- In$_{4}$As$_{3}$P (Pmm2): r²SCAN+rVV10 density 5.41 g/cm³, energy above competing phases 2 meV/atom, cohesive energy 3.27 eV/atom
- GaNdSrO$_{4}$ (Cmcm): r2SCAN meta-GGA density 6.65 g/cm³, energy above competing phases 20 meV/atom
- Ti$_{0.53}$Ta$_{0.3}$Al$_{0.17}$O$_{x}$ glass: r²SCAN+rVV10 (remark: a learned potential made the glass) density 5.247 g/cm³, Young's modulus 110.977 GPa, mean coordination of the cations 5.482, mean bond length 1.930 Å, formation energy -3.184 eV/atom
- Ru$_{3}$Bi$_{7}$O$_{18}$ (Cm): r2SCAN meta-GGA density 8.76 g/cm³
- MoTaTi (P4/nmm): r2SCAN meta-GGA density 10.67 g/cm³, energy above competing phases 37 meV/atom, cohesive energy 6.19 eV/atom, states at Fermi level 1.01 per eV per atom
- AlFeCu$_{2}$O$_{5}$ (Cmcm): r²SCAN+U density 5.12 g/cm³, energy above competing phases 278 meV/atom, states at Fermi level 0.23 per eV per atom
- Mg$_{2}$BaP$_{2}$O$_{8}$ (R$\bar{3}$): r2SCAN meta-GGA density 3.974 g/cm³, mean distance to the nearest neighbour 1.721 Å, lattice constant a 4.849 Å, lattice constant c 23.14 Å, mean distance from the P site to its 4 nearest neighbours 1.547 Å
- SnPt$_{2}$LaSb (P4/nmm): r2SCAN meta-GGA density 11.3 g/cm³
- Al$_{4}$InP$_{2}$As$_{3}$ (Imm2): r2SCAN meta-GGA density 3.709 g/cm³, mean distance to the nearest neighbour 2.424 Å, lattice constant a 4.007 Å, lattice constant b 20.11 Å, lattice constant c 5.662 Å, mean distance from the Al site to its 4 nearest neighbours 2.423 Å
- Ge–Si–Te–Se glass (6 at.% Ge, 15 at.% Si, 25 at.% Te and 54 at.% Se): r²SCAN+rVV10 (remark: a learned potential made the glass) density 4.247 g/cm³, Young's modulus 13.720 GPa, mean coordination 2.447, mean bond length 2.425 Å, formation energy -0.179 eV/atom
- CuHo2S (Cmcm, #63): HSE06 hybrid DFT density 8.37 g/cm³, energy above competing phases -20 meV/atom
- In2Zr3Te6 (C2/m), no spin: r2SCAN meta-GGA density 6.04 g/cm³, cohesive energy 4.05 eV/atom, states at Fermi level 0.466 per eV per atom
- Bi$_{8}$Se$_{3}$ (R$\bar{3}$m): r²SCAN+rVV10 density 8.87 g/cm³, energy above competing phases 7 meV/atom, cohesive energy 2.76 eV/atom, states at Fermi level 0.06 per eV per atom
- SrCaBeSO$_{4}$F$_{4}$ (I$\bar{4}$m2): r²SCAN+rVV10 density 3.32 g/cm³, energy above competing phases 34 meV/atom, cohesive energy 5.35 eV/atom
- CoV (Pm$\bar{3}$m): r2SCAN meta-GGA density 7.55 g/cm³, cohesive energy 4.82 eV/atom
- Bi$_{2}$Ti$_{7}$ (P$\bar{6}$2m): r2SCAN meta-GGA density 7.18 g/cm³
- Hf$_{0.6}$Y$_{0.4}$O$_{x}$ glass: r²SCAN+rVV10 (remark: a learned potential made the glass) density 7.819 g/cm³, Young's modulus 124.721 GPa, mean coordination of the cations 6.367, mean bond length 2.185 Å, formation energy -3.795 eV/atom
- Hf$_{0.41}$Ti$_{0.35}$Y$_{0.24}$O$_{x}$ glass: r²SCAN+rVV10 (remark: a learned potential made the glass) density 6.616 g/cm³, Young's modulus 126.102 GPa, mean coordination of the cations 6.211, mean bond length 2.103 Å, formation energy -3.628 eV/atom
- amorphous Sn74In15Zn11 oxide: r²SCAN+rVV10 (remark: a learned potential made the glass) density 6.57 g/cm³
- As$_{2}$Se$_{2}$S (C2/m): r²SCAN+rVV10 density 4.76 g/cm³, energy above competing phases 36 meV/atom, cohesive energy 3.04 eV/atom
- CuSrSb (P6$_{3}$/mmc): r2SCAN meta-GGA density 5.787 g/cm³, mean distance to the nearest neighbour 2.877 Å, lattice constant a 4.509 Å, lattice constant c 8.896 Å, mean distance from the Sb site to its 3 nearest neighbours 2.603 Å; vs measured: a = 4.527, c = 8.749 Å (295 K, powder XRD)
- SnSiC (I$\bar{4}$m2): r2SCAN meta-GGA density 5.235 g/cm³, mean distance to the nearest neighbour 2.113 Å, lattice constant a 3.526 Å, lattice constant c 16.20 Å, mean distance from Sn to its 4 nearest neighbours 2.367 Å
- MnLaSi$_{2}$ (Cmcm): r2SCAN meta-GGA density 5.29 g/cm³, energy above competing phases -2 meV/atom, cohesive energy 4.78 eV/atom, states at Fermi level 0.38 per eV per atom
- Pb$_{3}$BaO$_{4}$ (P$\bar{3}$m1): r²SCAN+rVV10 density 7.10 g/cm³, energy above competing phases 132 meV/atom, cohesive energy 4.45 eV/atom